Calculated properties

With r2SCAN and r2SCAN+rVV10, we obtain for Cs3Bi2Cl9 (cesium nonachlorodibismuthate) (space group P-3m1) an ε_inf of 3.31, an ionic part of the relative permittivity of 5.25, a refractive index n of 1.82, a birefringence of 0.001, a sub-bandgap reflectance of 0.085 and an electronic polarizability αe of 48.0 Å³ per formula unit.
With WC, we obtain for Bi2 Ca1 In4 (space group C2/m) a density of electronic states g(E) within roughly 0.2 eV on either side of the Fermi level of 0.488 states/eV per atom.
Calculations on C12H24Br2FeN24O6 (space group P-1) with r2SCAN+rVV10 yield a Bader volume averaged over Fe sites of 8.0 Å^3, a Bader volume averaged over C sites of 8.6 Å^3, a Bader volume averaged over O sites of 17.4 Å^3, a Bader volume averaged over N sites of 12.3 Å^3, a Bader volume averaged over H sites of 3.6 Å^3 and a Bader volume averaged over Br sites of 40.9 Å^3.
Calculations on a neutral Si-on-Ni antisite (4-fold site) in La2Ni3ZnSi4 (space group P-4m2) (30-atom cell) with DFT (PBEsol) yield a density of electronic states g(E) within roughly 0.4 eV on either side of the Fermi level of 0.349 states/eV per atom.
Calculations on hole carriers in Ge2 O8 Sc1 Ta1 (space group I-4m2) with r2SCAN+SOC yield a maximum S²σ/τ at 300 K of 17 ×10¹⁰ W/(m K² s), a maximum S²σ/τ at 600 K of 39 ×10¹⁰ W/(m K² s) and a maximum S²σ/τ at 900 K of 48 ×10¹⁰ W/(m K² s).
Experimentally, Fe7C3 (hexagonal, ferromagnetic, P63mc) has a bulk modulus of 201 GPa (300 K, powder XRD in diamond-anvil cell and multi-anvil press). Calculations on Fe7C3 (space group Pnma) with DFT (r2SCAN) yield a K0 of 246 GPa.
With r2SCAN with HSE06 band edges, we obtain for Co3Ag/a-SiO2 (remark: a learned potential made the glass; doubtful) a p-type barrier height of 5.323 eV.
With r2SCAN+rVV10, we obtain for Ga2 Mg1 Te4 (space group I-42m) (at 600 K) a cutoff frequency for 50% of the phonon heat transport of 37 1/cm and a cutoff frequency for 90% of the phonon heat transport of 73 1/cm.
Calculations on In2 La5 Pt1 (space group Pbam) with DFT (r2SCAN) yield a ΔHf of -0.68 eV atom⁻¹.
Calculations on Ba1 K4 O9 Si3 (space group Ama2) with DFT (r2SCAN) (remark: without LO-TO splitting) yield a highest phonon wavenumber at q = 0 (without LO–TO splitting) of 1069 1/cm.
Calculations on a neutral vacant hafnium site in Hf2 Rh1 Ti3 (space group R-3m) (24-atom cell, from the pure elements) with GAM (remark: doubtful: it includes the strain energy of another functional's geometry) yield an E_f of 5.41 eV.
With DFT (r2SCAN), we obtain for a single Al ↔ Co site swap in Al1 Co1 Nd3 S7 (space group P6_3) (charge: 0) an energy cost of swapping two nearby atoms of 0.78 eV.
Calculations on a (10-10)-oriented surface of F6 Mn1 Pt1 (space group R-3) (4.5 Å film) with r2SCAN+rVV10 (remark: not the ground state) yield a magnetic moment per atom of 0.46 μB per atom.
With hybrid DFT (HSE06), we obtain for Cu2 Pb1 Sn3 (space group Pn-3m) a volume of 23.2 Å³/atom.
With DFT (r2SCAN), we obtain for eta-MgZn2 a mean force-constant self-term for Mg of 57 N/m and a mean force-constant self-term for Zn of 83 N/m.
Calculations on NaAg2PO4 (space group I-42m) with r2SCAN+SOC yield an energy separation of the spin-split valence bands of 0.00 meV and a conduction-band spin splitting Δc of 0.00 meV.
Calculations on Na1 P2 Rh1 Tc1 (space group I-4m2) with DFT (r2SCAN) yield a L* (CIELAB colour) of 75, an a* of -5, a b* value of 4 and a colour coordinate C* (CIELAB) of 6.
Calculations on Ba1 Cl1 Mo1 O4 (space group C2/m) with r2SCAN+rVV10 yield a VB1–VB2 splitting of 0.11 eV.
Calculations on Sr3Ni4Zn4 (space group I-43m) with DFT (r2SCAN) yield an interband imaginary permittivity ε″ at 3 eV of 7.4 and an interband imaginary permittivity ε″ at 5 eV of 4.4.
Calculations on Sb1 Si1 Te3 (space group R-3) with hybrid DFT (HSE06) yield a magnetic moment per atom of 0.00 μB per atom.
With DFT (r2SCAN), we obtain for Mn1 Ra1 S2 (space group Cmcm) a TDDFT absorption depth at 30.4 nm of 86.8 nm, a TDDFT absorption depth at 58.4 nm of 10.2 nm, a reflectivity at 30.4 nm (TDDFT) of 0.23 % and a reflectivity at 58.4 nm (TDDFT) of 12.6 %.
With SevenNet-0 (machine-learned potential), we obtain for the (11-20) surface of BaSrPtZn (space group R3m) (4.4 Å film) a specific surface energy of 0.33 J/m².
Calculations on a (10-10)-oriented surface of Hf5 Ni1 Sn3 (space group P6_3/mcm) (no spin) with DFT (r2SCAN) yield an electron work function of 4.33 eV.
Calculations on Ti2ZnN MAX phase (-2.4% uniaxial strain along [1-100]) with DFT (r2SCAN) yield a lowest Γ-point phonon frequency excluding acoustic modes (imaginary reported as negative) of 82.89 1/cm.